## Ho$_5$O$_7$Cl in R-3m
r2SCAN+D4 results
remark: 4f moments left out
magnetic moment: 0.00 Bohr magnetons per atom

## Eu$_3$BN$_2$Br$_3$ in R-3m
r²SCAN results
mass per unit volume: 5.05 g/cc
energy relative to competing phases: 58 meV per atom
cohesive energy: 4.70 eV/atom
total density of states (TDOS) at E$_F$: 0.07 per eV per atom

## CdHg2Se3 in Imm2
MACE-MPA-0 (machine-learned potential) results
lowest optical phonon frequency at Γ (imaginary shown as negative): 24.24 cm-1

## Ba$_2$RhZn$_3$ in P6$_3$/mmc
r²SCAN results
mass per unit volume: 6.46 g/cc
energy relative to competing phases: 51 meV per atom
cohesive energy: 2.61 eV/atom
total density of states (TDOS) at E$_F$: 0.59 per eV per atom

## zinc indium telluride (ZnIn$_2$Te$_4$) in I-42m, start: r²SCAN
G₀W₀@r2SCAN results
minimum direct G0W0 band gap (r2SCAN starting point): 1.68 eV
direct QP gap minus fundamental QP gap (G_0W_0 from r2SCAN): 0.00 eV
observed: ZnIn2Te4 (I-4): smallest direct gap 1.87 eV (reflectivity)

## Ca3SnN in Pm-3m
PW91 results
density of states within about 0.2 eV of the Fermi energy: 0.723 states/eV per atom

## GaAl2P2Sb in I-4m2
GGA-PBEsol results
remark: doubtful
mean high-frequency relative permittivity: 10.97
average lattice thermal conductivity at room temperature: 21.52 W m⁻¹ K⁻¹
in-plane (⊥ c) lattice thermal conductivity at room temperature: 25.84 W m⁻¹ K⁻¹
directionally averaged lattice thermal conductivity at room temperature without isotope scattering: 22.04 W m⁻¹ K⁻¹
long-wavelength index of refraction (isotropic average): 3.312

## matlockite-type BaFI in P4/nmm
PET-OMAD-S (machine-learned potential) results
V/N: 28.0 Å^3/atom
observed: volume 28.74 Å³/atom (diffraction)

## Cs₂TeSeS in #9
r2SCAN+rVV10 results
V/N: 37.0 Å^3/atom

## Ba2CrRuO6 in P63mc, double counting: following, kelvin: 600
PBEsol+DMFT at 600 K, paramagnetic results
paramagnetic DMFT band gap: 1.0 eV
largest screened local moment along one axis from paramagnetic DMFT: 2.8 Bohr magnetons
largest DMFT instantaneous on-site magnetic moment (z component): 3.00 Bohr magnetons

## TiC–HfO$_2$–SiO$_2$ heterostructure with 1.8 nm of HfO$_2$, 0.74 nm of SiO$_2$ and an oxygen plane hosting 1 N
PBEsol interface lineup with HSE06 oxide band edges results
effective work function of the gate electrode (Φ$_m$,eff): 3.84 eV

## ScLuTa$_2$O$_8$ in P2, ε_[001] = +1.5%, uniaxial
GGA-PBE results
remark: doubtful
m$_e$*: 2.20 mₑ

## Y$_2$MgGe$_2$ in P4/mbm
r²SCAN results
magnetic moment: 0.00 Bohr magnetons per atom

## A15 Mo$_3$Ga, in the Mo$_3$Al lattice
GGA-PBEsol results
density of states within about 0.2 eV of the Fermi energy: 0.451 states/eV per atom

## Ruddlesden–Popper potassium tetrafluoronickelate(II)
HSE results
V/N: 15.2 Å^3/atom
observed: volume 14.99 Å³/atom (diffraction)

## rock-salt lithium chloride in Fm-3m
GGA-PBE results
incompressibility: 32 GPa
observed: bulk modulus 29.8 GPa

## CdTeMoO$_6$ in P-42$_1$m, 2D sheet, 1-layer
PBE+D3(BJ) results
cleaving energy: 0.53 J/m^2

## CdB2O4 in P63
a hybrid's calculation of manganese's light (HSE06 ΔSCF on r2SCAN+U's structure, scaled to measurement) results
Mn²⁺ emission energy: 2.30 eV

## KHg$_3$ in Pm-3n
r²SCAN results
V/N: 29.9 Å^3/atom

## Li$_2$MgIn in Fm-3m
r²SCAN results
mass per unit volume: 3.42 g/cc
cohesive energy: 2.09 eV/atom
total density of states (TDOS) at E$_F$: 0.29 per eV per atom

## RbBeBr$_3$ in Immm
r2SCAN+rVV10 results
V/N: 29.9 Å^3/atom

## BaCr$_2$OS$_2$ in P4/mmm
r²SCAN results
magnetic moment: 0.00 Bohr magnetons per atom

## BN in F-43m, -2% biaxial strain in the (110) plane
GW (G₀W₀@PBE) results
computed smallest direct gap: 10.88 eV
observed: BN (hexagonal (h-BN), P63/mmc): smallest direct gap 6.4 eV (film, 300 K, photocurrent spectroscopy)

## rhombohedral graphite (carbon), 2D sheet, 3L
GGA-PBE results
remark: doubtful: it includes the strain energy of another functional's geometry
cleaving energy: -0.11 J/m^2

## GaSb–AlSb mixed crystal with 10% AlSb and Zn impurities at a density of 10^18.5 cm⁻³ (growth conditions: 525 °C, anion share 1)
VASP (PBEsol with hybrid band edges) results
common logarithm of the number of holes per cubic centimeter: 18.50
log10 concentration at the solubility limit (at./cm³): 20.29
solute supersaturation Δμ: -0.687 eV

## Sb$_2$As$_2$Te$_3$ in R-3m
r2SCAN+rVV10 results
mass per unit volume: 6.62 g/cc
cohesive energy: 2.70 eV/atom
total density of states (TDOS) at E$_F$: 0.157 per eV per atom

## In2GeI4 in Pbam
r2SCAN+rVV10 results
mass per unit volume: 4.98 g/cc
energy relative to competing phases: 116 meV per atom
cohesive energy: 2.55 eV/atom

## molybdenum (Mo), (001)-oriented surface, t$_{film}$ = 7.8 Å
GGA-PBEsol results
average nearest-neighbor distance ⟨d$_{NN}$⟩: 2.635 Å
distance between the top and bottom atomic planes of the slab: 5.964 Å
shortest interatomic distance: 2.611 Å

## ordered ZnS$_{0.5}$Te$_{0.5}$ in P3m1, biaxial ε$_∥$ = +1%, (0001) plane
HSE06@PBE results
computed smallest direct gap: 1.091 eV

## YLuP$_2$O$_8$ in I-4m2
GGA-PBEsol results
reciprocal of the direction-averaged inverse hole effective mass: 2.823 mₑ
Hill-averaged shear modulus G$_H$: 67.78 GPa
Young's modulus (Voigt–Reuss–Hill average): 177.0 GPa
max. Γ phonon freq. (computed cell): 1042 cm-1
mixing energy relative to LuPO$_4$ and YPO$_4$ in the I41/amd structure: 1.368 meV per atom
Poisson's ratio from the Hill-averaged bulk and shear moduli: 0.306

## manganese(III) fluoride (MnF$_3$) in P6/m, transition: Curie
r2SCAN+U fit to orders results
T$_C$^MFA (total-energy mapping): 264 K
θ$_{CW}$ (fit to energies of magnetic configurations): 264 K
magnon band width W$_{mag}$ (fit to spin configurations): 58 meV
spin-wave stiffness constant from a fit to the energies of magnetic configurations: 67 meV Å²
observed: MnF3 (C2/c): Curie-Weiss temperature 8 K (Curie-Weiss fit 90 to 290 K, magnetic susceptibility)

## BaSrZr2O6 in Pmm2, +1.5% biaxial strain in the (001) plane, other dimensions held
r²SCAN results
strain energy per atom: 7.922 meV per atom
average in-plane normal stress (+ tensile, − compressive): 5.574 GPa